Calculated properties

As measured, Fe2O3 (R-3c) has a bulk modulus of 231 GPa (powder, X-ray diffraction under hydrostatic compression below 30 kbar). When alpha-Fe2O3 [R-3c] is calculated with r2SCAN+U, the B$_{0}$ is 215 GPa.
When Li2CdGeTe4 [I-42m] is calculated with r2SCAN, the B$_{0}$ is 29 GPa.
When RhNi$_{4}$Ta [F$\bar{4}$3m] is calculated with r2SCAN, the B$_{0}$ is 254 GPa.
When Pd$_{2}$S$_{3}$ [Cmcm] is calculated with r2SCAN+rVV10, the B$_{0}$ is 38 GPa.
When CoZn5 [Cmmm] is calculated with r2SCAN, the B$_{0}$ is 111 GPa.
Experimentally, CrB2 (P6/mmm) has a bulk modulus of 228 GPa. When AlB2-type chromium diboride is calculated with MACE-MPA-0 (machine-learned potential), the B$_{0}$ is 249 GPa.
Experimentally, CoNdAsO (P4/nmm) has a bulk modulus of 111.2 GPa (powder, 300 K, synchrotron XRD in a diamond anvil cell to 23.6 GPa). When CoNdAsO [P4/nmm] is calculated with r2SCAN, the B$_{0}$ is 104 GPa.
When ZnPbSeTe [Cc] is calculated with LDA, the B$_{0}$ is 36 GPa.
When Mo$_{3}$Li$_{4}$O$_{8}$ [C2] is calculated with r2SCAN+U+rVV10, the B$_{0}$ is 79 GPa.
When YGd$_{3}$O$_{6}$ [R$\bar{3}$] is calculated with r2SCAN, the B$_{0}$ is 142 GPa.
We ran rVV10 on TaHfSeTe$_{3}$ [Pm] and found that its B$_{0}$ is 33 GPa.
When SnAlZr$_{6}$ [P$\bar{6}$m2] is calculated with r2SCAN, the B$_{0}$ is 104 GPa.
We ran PET-MAD-S 1.6 (machine-learned potential) on ZrAlZn [I4mm] and found that its B$_{0}$ is 98 GPa.
We ran r2SCAN+rVV10 on Zn$_{4}$CdSe$_{5}$ [I$\bar{4}$] and found that its B$_{0}$ is 65 GPa.
When RbTiO$_{10}$N$_{3}$ [P2$_{1}$] is calculated with r2SCAN+rVV10, the B$_{0}$ is 19 GPa.
We ran PBEsol on Ga$_{3}$Pt$_{5}$ [Pbam] and found that its B$_{0}$ is 214 GPa.
When Al$_{7}$Ag$_{4}$ [P1] is calculated with r2SCAN, the B$_{0}$ is 97 GPa.
We ran r2SCAN on Ti6NS2 [C2/m] and found that its B$_{0}$ is 166 GPa.
When PdMgSrGe$_{2}$ [I$\bar{4}$m2] is calculated with r2SCAN, the B$_{0}$ is 72 GPa.
We ran r2SCAN+rVV10 on PdCo$_{2}$La$_{6}$ [P$\bar{3}$1m] and found that its B$_{0}$ is 19 GPa.
We ran r2SCAN on Na$_{2}$GeO$_{3}$ (sodium germanate) [Cmc2$_{1}$] and found that its B$_{0}$ is 61 GPa.
When Y5Ta2O12 [C2/m] is calculated with r2SCAN, the B$_{0}$ is 164 GPa.
We ran r2SCAN on Ti6InAl [P-6m2] and found that its B$_{0}$ is 109 GPa.
In experiments on Tl2O3 (Ia-3), the bulk modulus is 156 GPa (cubic bixbyite-type, 300 K, high-pressure angle-dispersive powder XRD). We ran r2SCAN on Tl$_{2}$O$_{3}$ (thallium(III) oxide) [Ia$\bar{3}$] and found that its B$_{0}$ is 129 GPa.
When WLu$_{6}$O$_{12}$ [R$\bar{3}$] is calculated with r2SCAN, the B$_{0}$ is 165 GPa.
We ran r2SCAN+rVV10 on AuSbS$_{2}$ [P$\bar{1}$] and found that its B$_{0}$ is 27 GPa.
When NiSn2 [Fm-3m] is calculated with PBEsol, the B$_{0}$ is 96 GPa.
When Pb$_{2}$P$_{2}$S$_{6}$ (lead hexathiohypodiphosphate) [P2$_{1}$/c] is calculated with r2SCAN+rVV10, the B$_{0}$ is 38 GPa.
When BaSrLa2Se6 [Cm] is calculated with PBEsol, the B$_{0}$ is 31 GPa.
We ran r2SCAN on Al$_{16}$Os$_{7}$Zr$_{6}$ [Fm$\bar{3}$m] and found that its B$_{0}$ is 170 GPa.
Experiment gives TiAl (γ, P4/mmm) a bulk modulus of 111 GPa. When gamma-titanium aluminide is calculated with PBEsol, the B$_{0}$ is 120 GPa.
We ran PET-OMAD-S (machine-learned potential) on In$_{8}$P$_{3}$Sb$_{5}$ [P3m1] and found that its B$_{0}$ is 47 GPa.